Calculated properties

r²SCAN gives TiFe₃Si₂ [P-3m1] a volume of 10.9 Å³ per atom.

r²SCAN gives Ir₃Ti₂Mg [P4/mmm] a volume of 15.0 Å³ per atom.

GGA-PBEsol predicts that Hg₂AuAg₃O₈ [P-1] (+1% uniaxial deformation along [100]) has a volume of 12.8 Å³ per atom.

r²SCAN predicts that La8IrZn2 [C2/m] has a volume of 30.5 Å³ per atom.

r²SCAN+rVV10 predicts that Y₄Sb₂Te [I-42d] has a volume of 27.4 Å³ per atom.

r²SCAN+rVV10 predicts that ScCeCsS₅ [Cmcm] has a volume of 25.8 Å³ per atom.

r²SCAN gives CuIr₂Mo [I4/mmm] a volume of 13.9 Å³ per atom.

r²SCAN+rVV10 gives Sn₂SrGeBr₈ [P2/m] a volume of 33.7 Å³ per atom.

r²SCAN gives Al₃Pd₄Ti [R-3m] a volume of 14.6 Å³ per atom.

WC gives MgTi2Zn [P4mm] a volume of 16.8 Å³ per atom.

HSE gives calcite CaCO₃ a volume of 12.4 Å³ per atom. Experimentally, CaCO3 (R-3c) has a volume of 12.23 Å³/atom (298 K, diffraction).

r²SCAN predicts that NaZn2Ta2F15 [P2/c] has a volume of 14.9 Å³ per atom.

r²SCAN predicts that Pt₄ScCa₂Ge₃ [P-4m2] has a volume of 19.1 Å³ per atom.

r²SCAN predicts that InYGe₂O₇ [C2] ((001)-plane biaxial strain: -2%) has a volume of 13.2 Å³ per atom.

r²SCAN gives Ca2AuN [Cmcm] a volume of 19.8 Å³ per atom. As measured, it has a volume of 19.89 Å³/atom (diffraction).

DFT-LDA predicts that MgAl2S4 [I-42m] has a volume of 20.8 Å³ per atom. As measured, MgAl2S4 (Pnma) has a volume of 19.10 Å³/atom (diffraction).

r²SCAN gives Rh₂O₂F₃ [C2/c] a volume of 11.0 Å³ per atom.

GGA-PBEsol gives SnSiGe₂ [Pmm2] a volume of 24.8 Å³ per atom.

r²SCAN+SOC gives Hf₂ScN₃ [P-3m1] a volume of 11.5 Å³ per atom.

vdW-DF-cx predicts that AlB2-type TaB₂ has a volume of 9.1 Å³ per atom. Experimentally, it has a volume of 8.98 Å³/atom (diffraction).

r²SCAN+rVV10 gives IrPbCl₆ [P-1] a volume of 24.9 Å³ per atom.

DFT-LDA predicts that BiSbSeTe2 [P2/m] (+1.5% uniaxial strain along [010]) has a volume of 30.2 Å³ per atom.

r²SCAN gives Al₁₈Co₈FeMn₉ [C2/m] a volume of 12.4 Å³ per atom.

r²SCAN gives CuMgBa₂ [R3m] a volume of 42.3 Å³ per atom.